Compound, Space group, System, experiment, Theory, Result
C12H42Cl14N6Pb, P-1, -, -, r²SCAN+rVV10, main component V_zz of the EFG tensor at Pb -8.54 ×10²¹ V/m²; EFG asymmetry parameter η at the Pb site 0.70
thulium orthophosphate (TmPO4), I4_1/amd, -, "Young's modulus 162 GPa (polycrystal, 98% dense), Poisson's ratio 0.303 (polycrystal, 98% dense)", r²SCAN0, isotropic shear modulus 79.0 GPa; polycrystalline elastic modulus E 205 GPa; isotropic Poisson's ratio 0.300; elastic modulus C11 323 GPa; elastic modulus C12 35.3 GPa; elastic modulus C13 111 GPa
La-Pt-Ga compound La11Pt4Ga9, Cmmm, -, -, r2SCAN, nearest-neighbour spacing d(Ga–Ga) 2.82 angstrom; closest Pt–Ga contact distance 2.85 angstrom; closest La–Pt contact distance 2.92 angstrom; closest La–Ga contact distance 3.26 angstrom
francium potassium bismuth antimonide (Fr4K2BiSb), P-6m2, -, -, r²SCAN+rVV10, in-plane (ab) electron effective mass 0.14 mₑ; electron effective mass m_e* along the c direction 0.10 mₑ
CaNi2Ga, P63/mmc, -, -, r2SCAN, heat of formation -0.38 eV/atom
niobium pentaiodide (NbI5), P-1, 8 GPa, -, LDA, calculated E_g^dir 0.251 eV
Fe3F8·2H2O, P-1, -, -, HSE06, calculated smallest direct gap 1.34 eV
Sc-Hf-Ir compound ScHf5Ir6, Immm, -, -, r2SCAN, main component V_zz of the EFG tensor at Sc -1.63 ×10²¹ V/m²; EFG asymmetry parameter η at the Sc site 0.44; unsigned quadrupole coupling constant (QCC) of Sc 8.65 MHz; highest nuclear quadrupole resonance frequency of scandium 1.82 MHz
HfTeSe4, P2/m, -, -, r²SCAN+rVV10, B/G 1.53; longitudinal sound velocity v_L 3.05 km/s; S-wave velocity V_S 1.80 km/s; mean acoustic wave velocity 2.00 km/s; Θ_D 199 K; lower limit of lattice thermal conductivity 0.41 W/m·K
PNO2F6, C2/m, -, -, HSE06+D3(BJ), minimum optical phonon frequency ω_min at the Γ point (imaginary modes negative) 34.52 cm^-1
NaAsBr4, C2/c, -, -, r²SCAN+rVV10, out-of-plane (⊥ ab) electron effective mass m* 0.65 mₑ; electron effective mass along the b axis 3.1 mₑ; electron effective mass along the a axis 3.6 mₑ
Rb2SrNiF6, Fm-3m, -, -, HSE06, calculated band gap 6.52 eV
Hf4Mn7Ge6, Im-3m, -, -, r2SCAN, size of the spin moment per hafnium atom with spin-orbit interaction included 0.21 μ_B; net spin moment with SOC 12.97 μB per formula unit
Nb3VS6, P6322, -, -, r2SCAN, vibrational free energy F_vib at T = 50 K 51 meV atom⁻¹; vibrational free energy F_vib at T = 100 K 50 meV atom⁻¹; vibrational free energy F_vib at T = 200 K 41 meV atom⁻¹; vibrational free energy F_vib at T = 298 K 22 meV atom⁻¹; vibrational free energy F_vib at T = 600 K -73 meV atom⁻¹; vibrational free energy F_vib at T = 1000 K -257 meV atom⁻¹
BaCu2GeSe4, I222, +0.75% biaxial strain in the (001) plane, -, LDA, strain energy per atom 0.646 meV atom⁻¹; mean in-plane normal stress in the tension-positive convention 0.604 GPa
ThCoC2, Amm2, -, -, r2SCAN, density of states at the Fermi energy including spin-orbit interaction 0.48 per eV per atom